First-principles data

## PtRuMoTa [Pmmm, No. 47]
r²SCAN results
energy above hull (E_hull): 76 meV per atom
energy of cohesion: 6.77 eV atom⁻¹
electronic DOS g(EF): 0.68 per eV per atom
γ_band: 6.44 mJ/(mol K²)
density: 15.52 g cm⁻³
formation energy per atom including spin-orbit coupling: -0.383 eV atom⁻¹

## Tl5SbSe6 [C2/m, No. 12]
r²SCAN+rVV10 results
energy above hull (E_hull): 30 meV per atom
energy of cohesion: 2.91 eV atom⁻¹
electronic DOS g(EF): 0.18 per eV per atom
γ_band: 5.3 mJ/(mol K²)
density: 8.13 g cm⁻³
formation energy per atom including spin-orbit coupling: -0.306 eV atom⁻¹

## Ga3IrSc3Ge2 [P-62m, No. 189]
r²SCAN results
energy above hull (E_hull): 0.0 meV per atom
energy of cohesion: 4.79 eV atom⁻¹
electronic DOS g(EF): 0.24 per eV per atom
γ_band: 5.22 mJ/(mol K²)
density: 7.25 g cm⁻³
formation energy per atom including spin-orbit coupling: -0.849 eV atom⁻¹

## HfSbSiSe6 [C2/m, No. 12]
PET-MAD, harmonic, on a structure that the potential relaxed and DFT didn't results
edge ratio ν_high/ν_low of the lowest-lying vibrational band gap predicted by an ML potential (1 for a gapless spectrum): 1.14
zero-point vibrational energy (ZPVE) from a machine-learning interatomic potential: 28.1 meV per atom
MLIP vibrational entropy S_vib at 298 K: 351.0 J/(mol K)

## NaCl-type SnAs
r²SCAN results
energy above hull (E_hull): 29 meV per atom
energy of cohesion: 3.11 eV atom⁻¹
electronic DOS g(EF): 0.31 per eV per atom
γ_band: 1.44 mJ/(mol K²)
density: 6.77 g cm⁻³
formation energy per atom including spin-orbit coupling: -0.042 eV atom⁻¹
experiment: Sommerfeld coefficient = 2.66 mJ/(mol K²) (from 0.4 to 6 K, by thermal relaxation calorimetry, on a crystal)

## Ta2ZrV2N5 [P3m1]
PBEsol+DMFT results
electronic specific-heat coefficient γ: 6.23 mJ/(mol K²)

## amorphous Fe0.72B0.14Co0.14
r²SCAN results
remark: a learned potential made the glass
vibrational entropy S_vib at room temperature: 3.13 k_B per atom
E_ZPE: 45.4 meV per atom

## NiRh4 [R-3m, No. 166]
PBEsol+DMFT results
electronic specific-heat coefficient γ: 24.560 mJ/(mol K²)

## Nb14MoGa [P4/mmm]
r²SCAN results
energy above hull (E_hull): 39 meV per atom
energy of cohesion: 6.21 eV atom⁻¹
electronic DOS g(EF): 1.15 per eV per atom
γ_band: 43.4 mJ/(mol K²)
density: 8.60 g cm⁻³

## Pb3Sc5 [P63/mcm, No. 193]
r²SCAN results
energy above hull (E_hull): 0.0 meV per atom
energy of cohesion: 4.17 eV atom⁻¹
electronic DOS g(EF): 0.57 per eV per atom
γ_band: 10.64 mJ/(mol K²)
density: 7.24 g cm⁻³
formation energy per atom including spin-orbit coupling: -0.613 eV atom⁻¹
experiment: formation enthalpy = -490.4 kJ/mol (high-temperature direct synthesis calorimetry)

## SnMgAsP [I212121, No. 24]
a learned potential, harmonic, on a structure that the potential relaxed and DFT didn't results
edge ratio ν_high/ν_low of the lowest-lying vibrational band gap predicted by an ML potential (1 for a gapless spectrum): 1.05
zero-point vibrational energy (ZPVE) from a machine-learning interatomic potential: 38.6 meV per atom
MLIP vibrational entropy S_vib at 298 K: 122.8 J/(mol K)

## PtNiO4 [I41md, No. 109]
r²SCAN+U results
energy above hull (E_hull): 36 meV per atom
electronic DOS g(EF): 0.37 per eV per atom
γ_band: 5.16 mJ/(mol K²)
density: 8.64 g cm⁻³
formation energy per atom including spin-orbit coupling: -0.761 eV atom⁻¹